At the r2SCAN with HSE06 band edges level, a native vanadium interstitial in wolframite-type indium orthovanadate (remark: further charges may be stable) shows a unpaired electrons (charge +5) of 0.00, a unpaired electrons (charge +4) of 1, a unpaired electrons (charge +3) of 2, a unpaired electrons (charge +2) of 3 and a unpaired electrons (charge +1) of 2. According to r2SCAN+rVV10, triclinic C15H11BrO2S in P-1 has a distance to the next valence band of 0.00 eV. At the PET-OMAD-S (machine-learned potential) level, Zn8Se5Te3 in P3m1 shows a shear modulus (Hill average) of 25.17 GPa, a Young's modulus (Hill average) of 65.70 GPa, an elastic constant C11 of 90.90 GPa, an elastic constant C12 of 41.96 GPa, an elastic constant C13 of 32.86 GPa and an elastic constant C33 of 108.3 GPa. At the r2SCAN+rVV10 level, monoclinic Y6Si2AsTe3 in C2/m shows a daylight through a 10 nm film of 43 %, a width of hyperbolic range of 0.00 eV and a mean interband ε2 from 800 to 2500 nm of 4.0. According to r2SCAN with HSE06 band edges, C on N's site in SrCaNF in R3m (remark: further charges may be stable) has a zero phonon line (hole capture at charge -1) of 2.01 eV, a relaxation energy (hole capture at charge -1) of 0.90 eV, a mean phonon energy (hole capture at charge -1) of 29 meV, a lower bound on the Huang Rhys factor (hole capture at charge -1) of 31.3, a classical barrier to nonradiative capture (hole capture at charge -1) of 0.35 eV and an emission peak if radiative (hole capture at charge -1) of 1.12 eV. According to r²SCAN, tetragonal Sc4GeTe3 in I4/mmm has an absorption of a small sphere in water (400 to 700 nm) of 15 μm²/μm³ and an absorption of a small sphere in water (700 to 1350 nm) of 10 μm²/μm³. At the r2SCAN+rVV10 level, Ca3In4Sn in Cmcm shows a density of 5.22 g/cm³, an energy above competing phases of 49 meV/atom, a cohesive energy of 3.18 eV/atom and a states at Fermi level of 0.37 per eV per atom. At the r2SCAN+rVV10 level, trigonal Ca7LaN3 in P3m1 (remark: metallic, and in good metals electrons carry most of the heat) shows a bulk over shear modulus of 3.07, a longitudinal sound speed of 4.47 km/s, a transverse sound speed of 2.13 km/s, a mean sound speed of 2.40 km/s, a Debye temperature of 239 K and a minimum lattice thermal conductivity of 0.55 W/(m K). At the r²SCAN level, orthorhombic TiFeSi in Amm2 shows a bulk modulus of 158 GPa. At the r²SCAN level, the (100) surface of CaRuBN in P4/nmm (5.4 Å film) shows a density of states within about 0.2 eV of the Fermi level of 0.503 states/eV per atom. At the r2SCAN+rVV10 level, Pm-3m ScPt(110) on R-3c GaBO3(10-11) shows a shortest distance across of 2.05 Å and an interface dipole of 0.24 eV. According to r2SCAN with spin–orbit coupling, tetragonal LaIn(AsO4)2 in I-4 has a valence spin splitting of 0.00 meV and a conduction spin splitting of 0.00 meV. According to HSE03, a tetragonal Ba2ScO4(1 0 0) slab in I4/mmm (slab thickness = 6.2 Å) (remark: doubtful: it includes the strain energy of another functional's geometry) has a surface energy of 0.8 J/m2. At the r²SCAN level, chondrodite (Mg5Si2O8F2) shows a formation energy of -3.2 eV/atom. According to HSE06+BSE, orthorhombic GaAl2N3 in Imm2 has a refractive index at 589 nm with excitons of 2.288. In experiments on GaAl2N3 (alloy, P63mc), the refractive index is 2.176 (film, in the basal plane, prism coupling at 632.8 nm). According to PET-MAD-S 1.6 (machine-learned potential), rhombohedral Rb3YCl6 in R-3 (using the Rb3YBr6 cell parameters) has a lowest optical phonon at the zone centre (negative if imaginary) of 49.33 cm⁻¹. At the r2SCAN+rVV10 level, K3LaSb2Te6 in C2/m shows a field gradient Vzz (La) of 3.53 ×10²¹ V/m², a field gradient's asymmetry (La) of 0.06, a quadrupole coupling size (La) of 17.6 MHz, a highest NQR line (La) of 3.77 MHz, a field gradient Vzz (Sb) of -1.67 ×10²¹ V/m² and a field gradient's asymmetry (Sb) of 0.09. According to r2SCAN+rVV10, trigonal Ni(BrO4)2·6H2O in P-3 has a magnetisation of 0.090 T. At the r²SCAN level, triclinic C8H22MnSi2 in P-1 shows a mean field temperature of 916 K, a Curie Weiss temperature of -906 K, a magnon bandwidth of 100 meV, a fastest magnon speed of 42 km/s and a slowest magnon speed of 0.10 km/s. At the PET-OMAD-S (machine-learned potential) level, tetragonal AgAlSiSe4 in I-4 shows a lowest optical phonon at the zone centre (negative if imaginary) of 49.90 cm⁻¹. At the r²SCAN level, rhombohedral HfTa(AsO4)3 in R3c shows a nearest neighbours (As–O) of 1.65 Å, a nearest neighbours (Ta–O) of 1.95 Å and a nearest neighbours (Hf–O) of 2.04 Å. According to r²SCAN, monoclinic Li2CoGeS4 in Pc has a gap slope with pressure of -15.0 meV/GPa, a calculated gap slope with log volume of 0.68 eV, a calculated least direct gap slope with log volume of 0.47 eV, a log moment slope with log volume of 0.06 and a hydrostatic bulk modulus of 45.4 GPa. According to HSE06, a monoclinic HgCd2S3(3 3 -1) slab in Cc (HgCd2S3 termination above HgCd2S3, from the bulk band edges) has a surface ionization energy of 6.5 eV. According to r²SCAN, Co3Ni13 in Amm2 has a nearest neighbours (Co–Co) of 2.44 Å, a nearest neighbours (Ni–Ni) of 2.44 Å and a nearest neighbours (Co–Ni) of 2.45 Å. At the r2SCAN+rVV10 level, Ba2BiGeS5 in Cmc21 shows a volume of 27 Å³/atom. According to PET-MAD-S 1.6 (machine-learned potential), rhombohedral Sc4Cu2ZnAl in R-3m has a formation energy of -0.4 eV/atom. At the r²SCAN level, monoclinic Mo2Al8Si in C2/m shows an interband ε2 (0.5 eV) of 55, an interband ε2 (0.75 eV) of 27, an interband ε2 (1 eV) of 19, an interband ε2 (1.25 eV) of 21, an interband ε2 (1.5 eV) of 19 and an interband ε2 (2 eV) of 21. At the r²SCAN level, orthorhombic CaGa4Al2 in Cmcm shows a states at the Fermi level per eV per atom of its element (Ca 3d) of 0.50, a states at the Fermi level per eV per atom of its element (Ga 4s) of 0.045, a states at the Fermi level per eV per atom of its element (Ga 4p) of 0.20 and a states at the Fermi level per eV per atom of its element (Al 3p) of 0.22. According to r2SCAN+rVV10, tetragonal HgCdTe2(001) [zincblende (100)] grown on cubic BaZrO3(100) has a work of separation of 0.427 J/m², a shortest distance across of 2.46 Å and an interface dipole of 0.614 eV. According to r²SCAN, orthorhombic Sc2Ag in Cmcm has a colour CIELAB (L*) of 77, a colour CIELAB (a*) of 0.00, a colour CIELAB (b*) of 5 and a colour CIELAB (C*) of 5. According to r²SCAN, monoclinic FeTi5N6 in C2/m has an elastic constant (C46) of 16.3 GPa. At the r2SCAN+D3(BJ) level, Sn3PtS6Se2 in P3m1 (-1.2% uniaxial strain along [11-20]) shows a lowest optical phonon at the zone centre (negative if imaginary) of 15.74 cm⁻¹.